Calculated properties

Q: What does PBEsol give for tetragonal LiO in P42/mnm (pressurized to 3 GPa)?
A: The mean atomic volume is 9.1 A^3/atom.
As measured, LiO (P63/mmc) at ambient pressure has a volume of 8.47 Å³/atom (diffraction).